RaZrF6 (R-3)
functional: r²SCAN+rVV10
density: 5.87 g/cc
decomposition energy (negative if stable): 38 meV/atom
E_coh per atom: 5.78 eV/atom

HAsO3 (P42nm)
functional: r²SCAN+rVV10
computed bandgap: 2.02 eV

Ge2SCl2 (Cmcm)
functional: r²SCAN
ΔEf: -0.64 eV/atom

ScOsB2 (Pnma)
functional: r²SCAN
density: 9.47 g/cc
E_coh per atom: 6.87 eV/atom
N(EF): 0.32 per eV per atom

HfTc4Ga (Cmmm)
functional: time-dependent LDA
main peak position of the TDDFT energy-loss function: 24.1 eV

hexagonal close-packed Li
functional: PBE
ρ0λ within the basal plane: 9.354 10⁻¹⁶ Ω m²
(ρλ)_c: 9.980 10⁻¹⁶ Ω m²

Li4PdPt3H4 (P4/mmm)
functional: PBEsol
electron-phonon resistivity at 300 K: 3.3 uOhm cm

YSiI (P-3m1), wavelength: 633, thickness: 10
functional: PBE, from the optical spectrum
Drude plasma energy ħω_p: 3.73 eV

MoS2 doped to 10^18.3 cm⁻³ with niobium and grown at 480 °C with the anion chemical potential a fraction 0 of the way from the anion-poor to the anion-rich limit
functional: r²SCAN
log₁₀(p/cm⁻³): 17.86
acceptor transition level relative to the VBM: 0.0980 eV
μ − μ_sat: -0.296 eV

NaAgCl2 (P4/mmm)
functional: LDA
average volume per atom: 19.6 Å^3/atom

MgAl2S4 (C2221), ion: Mn2+
functional: a hybrid's calculation of manganese's light (HSE06 ΔSCF on r²SCAN+U's structure, scaled to measurement)
Mn²⁺ photoluminescence (PL) energy: 2.15 eV

Mg3Co5B2 (Pbam)
functional: r²SCAN
density: 5.60 g/cc
decomposition energy (negative if stable): 82 meV/atom
E_coh per atom: 4.16 eV/atom
N(EF): 0.38 per eV per atom

Na4V2O7 (P212121)
functional: r²SCAN
computed bandgap: 4.07 eV

Pd6Sn2As (P-62m)
functional: r²SCAN
shear elastic modulus: 33.5 GPa
elastic modulus (E): 93 GPa

Heusler HfPd2Al (Fm-3m), at 4 GPa
functional: PBEsol
average volume per atom: 15.6 Å^3/atom

1T-Li2MnO2, double counting: following, kelvin: 600
functional: PBEsol+DMFT at 600 K
magnetic-ion contribution to the states at the poorer edge of the DMFT gap (0 if there is no gap or a wide band sets it): 0.0 %

HfPd2CdSb2 (I-42d)
functional: r²SCAN
density: 9.56 g/cc
E_coh per atom: 4.05 eV/atom
N(EF): 0.029 per eV per atom

SiGe (Cm), +3.6% biaxial strain in the (001) plane
functional: LDA
remark: doubtful: so small a gap may close between the k-points
computed bandgap: 0.06 eV
measured: Si0.5Ge0.5 (alloy, amorphous): optical gap 1.43 eV (film, hydrogenated a-Si,Ge:H, about 50 at.% Ge, magnetron sputtered, Tauc plot)

BaPdH3 (Cmcm)
functional: r²SCAN
average volume per atom: 14.5 Å^3/atom

SrGaGeH (P3m1)
functional: PBEsol
computed bandgap: 0.40 eV

CdSnSeTe (P3m1)
functional: PET-OMAD-S (machine-learned potential)
remark: without LO-TO splitting
highest phonon wavenumber at q = 0 (without LO–TO splitting): 148 cm-1

Ho3Ag4Sb4 (P-43m)
functional: r²SCAN
density: 8.34 g/cc
decomposition energy (negative if stable): 129 meV/atom
N(EF): 0.22 per eV per atom

KAg2GeTe4 (I-42m)
functional: r²SCAN
density: 5.44 g/cc
decomposition energy (negative if stable): 32 meV/atom
E_coh per atom: 2.76 eV/atom
N(EF): 0.45 per eV per atom

AcBiO3 (P4/nmm)
functional: r²SCAN+rVV10
magnetic moment: 0.00 μB/atom